Computed values

DFT-r2SCAN gives TaCo4Rh (F-43m) a formation energy relative to the convex hull of 24 meV per atom, a cohesive energy per atom of 5.55 eV/atom, a D(EF) of 1.08 per eV per atom, a band-structure Sommerfeld coefficient γ_band of 15.24 mJ/(mol K²), a calculated density of 11.68 g/cc and a ΔHf (incl. SOC) of -0.169 eV/atom.
DFT-r2SCAN predicts that La2AlGe2 (C2/m) has a formation energy relative to the convex hull of 34 meV per atom, a cohesive energy per atom of 4.67 eV/atom, a D(EF) of 0.31 per eV per atom, a band-structure Sommerfeld coefficient γ_band of 3.65 mJ/(mol K²) and a calculated density of 5.87 g/cc.
DFT-r2SCAN gives La4GaGe2 (I-42d) a formation energy relative to the convex hull of 54 meV per atom, a cohesive energy per atom of 4.56 eV/atom, a D(EF) of 1.02 per eV per atom, a band-structure Sommerfeld coefficient γ_band of 16.80 mJ/(mol K²) and a calculated density of 6.18 g/cc.
DFT-r2SCAN predicts that Sc5Mg2Rh2In (P4/mbm) has a formation energy relative to the convex hull of 73 meV per atom, a cohesive energy per atom of 4.20 eV/atom, a D(EF) of 0.75 per eV per atom, a band-structure Sommerfeld coefficient γ_band of 17.8 mJ/(mol K²) and a calculated density of 4.49 g/cc.
DFT-r2SCAN gives Y3Cu2In9 (Immm) a formation energy relative to the convex hull of 101 meV per atom, a cohesive energy per atom of 3.33 eV/atom, a D(EF) of 0.37 per eV per atom, a band-structure Sommerfeld coefficient γ_band of 12.2 mJ/(mol K²) and a calculated density of 7.33 g/cc.
PBEsol+DMFT predicts that Nb2Sn3SSe9 (P3m1) has a γ of 17.79 mJ/(mol K²).
DFT-r2SCAN gives AgZn6Ga12 (R-3) a formation energy relative to the convex hull of 76 meV per atom, a cohesive energy per atom of 2.34 eV/atom, a D(EF) of 0.28 per eV per atom, a band-structure Sommerfeld coefficient γ_band of 12.5 mJ/(mol K²) and a calculated density of 6.62 g/cc.
Experiment gives unstrained V (Im-3m) a Sommerfeld coefficient of 9.82 mJ/(mol K²). PBEsol+DMFT gives V (Im-3m) (-0.75% uniaxial strain along [111]) a γ of 5.519 mJ/(mol K²).
Experiment gives TiSi2 (Fddd) a Sommerfeld coefficient of 3.36 mJ/(mol K²) (from 1.6 to 22 K, from the heat capacity, on a single crystal). PBEsol+DMFT predicts that C40 TiSi2 has a γ of 3.240 mJ/(mol K²).
r²SCAN+rVV10 predicts that Cs2Rb3SrBr6 (C2/m) has a formation energy relative to the convex hull of 82 meV per atom, a cohesive energy per atom of 3.15 eV/atom, a D(EF) of 0.23 per eV per atom, a band-structure Sommerfeld coefficient γ_band of 6.6 mJ/(mol K²) and a calculated density of 3.50 g/cc.
DFT-r2SCAN predicts that FeRhAl2 (P4/mmm) has a formation energy relative to the convex hull of 45 meV per atom, a cohesive energy per atom of 4.98 eV/atom, a D(EF) of 0.40 per eV per atom, a band-structure Sommerfeld coefficient γ_band of 3.80 mJ/(mol K²) and a calculated density of 6.84 g/cc.
DFT-r2SCAN gives Ni3Ir (P6_3/mmc) a formation energy relative to the convex hull of 54 meV per atom, a cohesive energy per atom of 5.23 eV/atom, a D(EF) of 1.33 per eV per atom, a band-structure Sommerfeld coefficient γ_band of 12.52 mJ/(mol K²), a calculated density of 13.13 g/cc and a ΔHf (incl. SOC) of 0.037 eV/atom.
PBEsol+DMFT predicts that MoCr4Al (F-43m) has a γ of 10.764 mJ/(mol K²).
PBEsol+DMFT predicts that CdCrRh2 (P4/mmm) has a γ of 13.628 mJ/(mol K²).
PBEsol+DMFT predicts that Ru4PtAl5 (P4/mmm) has a γ of 18.66 mJ/(mol K²).
a learned potential, harmonic, on a structure that the potential relaxed and DFT didn't gives Sc2W3GeSi3 (Pnma) (element: Ge) a MLIP ratio of the top to the bottom of the first phonon gap (1 if gapless) of 1.03, a zero-point energy from a machine-learned potential of 44.7 meV per atom, a harmonic lattice entropy at 298 K from ML force field phonons of 231.3 J/(mol K), a centroid of the Ge partial VDOS from a machine-learned force field (MLFF) of 225 cm⁻¹ and a single-axis rms vibrational amplitude of germanium at 298 K with a machine learning interatomic potential of 0.059 angstrom.
DFT-r2SCAN gives Ni3Sn-type Mg0.75Cd0.25 a formation energy relative to the convex hull of 0.0 meV per atom, a cohesive energy per atom of 1.63 eV/atom, a D(EF) of 0.28 per eV per atom, a band-structure Sommerfeld coefficient γ_band of 0.66 mJ/(mol K²) and a calculated density of 3.60 g/cc.
DFT-r2SCAN predicts that Pt11In5 (P2/m) has a formation energy relative to the convex hull of 18 meV per atom, a cohesive energy per atom of 5.13 eV/atom, a D(EF) of 0.44 per eV per atom, a band-structure Sommerfeld coefficient γ_band of 16.6 mJ/(mol K²), a calculated density of 17.08 g/cc and a ΔHf (incl. SOC) of -0.441 eV/atom.
DFT-r2SCAN predicts that Y2ScAs3 (I4/mmm) has a formation energy relative to the convex hull of 33 meV per atom, a cohesive energy per atom of 5.19 eV/atom, a D(EF) of 0.09 per eV per atom, a band-structure Sommerfeld coefficient γ_band of 1.26 mJ/(mol K²) and a calculated density of 5.29 g/cc.
DFT-r2SCAN gives CaLaPd2Al4 (Amm2) a formation energy relative to the convex hull of 19 meV per atom, a cohesive energy per atom of 4.31 eV/atom, a D(EF) of 0.56 per eV per atom, a band-structure Sommerfeld coefficient γ_band of 10.64 mJ/(mol K²) and a calculated density of 4.96 g/cc.
DFT-r2SCAN predicts that Tm10Mn13C18 (I-43m) has a formation energy relative to the convex hull of 0.0 meV per atom, a D(EF) of 0.28 per eV per atom, a band-structure Sommerfeld coefficient γ_band of 26.7 mJ/(mol K²), a calculated density of 8.62 g/cc and a non-4f contribution to the total magnetic moment of 0.00 μB per formula unit.
PBEsol+DMFT gives ordered VWS3.5Te0.5 (P3m1) (in the Nb2W2S7Te lattice) a γ of 18.966 mJ/(mol K²).
DFT-r2SCAN predicts that CoNi3Cu (R3m) has a formation energy relative to the convex hull of 32 meV per atom, a cohesive energy per atom of 4.49 eV/atom, a D(EF) of 0.89 per eV per atom, a band-structure Sommerfeld coefficient γ_band of 10.50 mJ/(mol K²) and a calculated density of 9.28 g/cc.
DFT-r2SCAN gives orthorhombic Y3Ge5 a vibrational entropy S_vib at T = 50 K of 32.8 J/(mol K), a vibrational entropy S_vib at T = 100 K of 105.6 J/(mol K), a vibrational entropy S_vib at T = 200 K of 220.0 J/(mol K), a vibrational entropy S_vib at T = 298 K of 294.4 J/(mol K), a vibrational entropy S_vib at T = 600 K of 430.4 J/(mol K) and a vibrational entropy S_vib at T = 1000 K of 532.0 J/(mol K).
DFT-r2SCAN gives LaAu9In2 (R-3m) a formation energy relative to the convex hull of 100 meV per atom, a cohesive energy per atom of 3.58 eV/atom, a D(EF) of 0.42 per eV per atom, a band-structure Sommerfeld coefficient γ_band of 11.8 mJ/(mol K²), a calculated density of 14.36 g/cc and a ΔHf (incl. SOC) of -0.292 eV/atom.
DFT-r2SCAN predicts that Nb5Al2Sb (I4/mcm) has a formation energy relative to the convex hull of 26 meV per atom, a cohesive energy per atom of 5.59 eV/atom, a D(EF) of 0.29 per eV per atom, a band-structure Sommerfeld coefficient γ_band of 5.44 mJ/(mol K²), a calculated density of 7.43 g/cc and a ΔHf (incl. SOC) of -0.358 eV/atom.
DFT-r2SCAN gives VPd11 (Cmmm) a formation energy relative to the convex hull of 1 meV per atom, a cohesive energy per atom of 4.28 eV/atom, a D(EF) of 1.06 per eV per atom, a band-structure Sommerfeld coefficient γ_band of 30.0 mJ/(mol K²) and a calculated density of 11.49 g/cc.
DFT-r2SCAN gives Pd5Cu2In (I4/mmm) a formation energy relative to the convex hull of 59 meV per atom, a cohesive energy per atom of 4.09 eV/atom, a D(EF) of 0.54 per eV per atom, a band-structure Sommerfeld coefficient γ_band of 10.16 mJ/(mol K²) and a calculated density of 10.93 g/cc.
DFT-r2SCAN gives Fe2Al3Si (Fd-3m) a constant-volume heat capacity (Cv, 50 K) of 11.4 J/(mol K), a constant-volume heat capacity (Cv, 100 K) of 55.2 J/(mol K), a constant-volume heat capacity (Cv, 200 K) of 110.4 J/(mol K), a constant-volume heat capacity (Cv, 298 K) of 129.6 J/(mol K), a constant-volume heat capacity (Cv, 600 K) of 144.0 J/(mol K) and a constant-volume heat capacity (Cv, 1000 K) of 147.6 J/(mol K).
DFT-r2SCAN predicts that IrPd12Pt3 (P4/mmm) has a formation energy relative to the convex hull of 42 meV per atom, a cohesive energy per atom of 4.56 eV/atom, a D(EF) of 1.52 per eV per atom, a band-structure Sommerfeld coefficient γ_band of 57.3 mJ/(mol K²), a calculated density of 14.3 g/cc and a ΔHf (incl. SOC) of 0.011 eV/atom.
r²SCAN+rVV10 gives ordered Hg0.8Cd0.2Te0.2Se0.8 (I-4m2) a formation energy relative to the convex hull of 23 meV per atom, a cohesive energy per atom of 2.07 eV/atom, a D(EF) of 0.006 per eV per atom, a band-structure Sommerfeld coefficient γ_band of 0.028 mJ/(mol K²), a calculated density of 7.52 g/cc and a ΔHf (incl. SOC) of -0.318 eV/atom.
DFT-r2SCAN predicts that ordered Zr0.5Ti0.5N (R-3m) has a constant-volume heat capacity (Cv, 50 K) of 3.4 J/(mol K), a constant-volume heat capacity (Cv, 100 K) of 14.0 J/(mol K), a constant-volume heat capacity (Cv, 200 K) of 30.0 J/(mol K), a constant-volume heat capacity (Cv, 298 K) of 38.4 J/(mol K), a constant-volume heat capacity (Cv, 600 K) of 46.6 J/(mol K) and a constant-volume heat capacity (Cv, 1000 K) of 48.6 J/(mol K).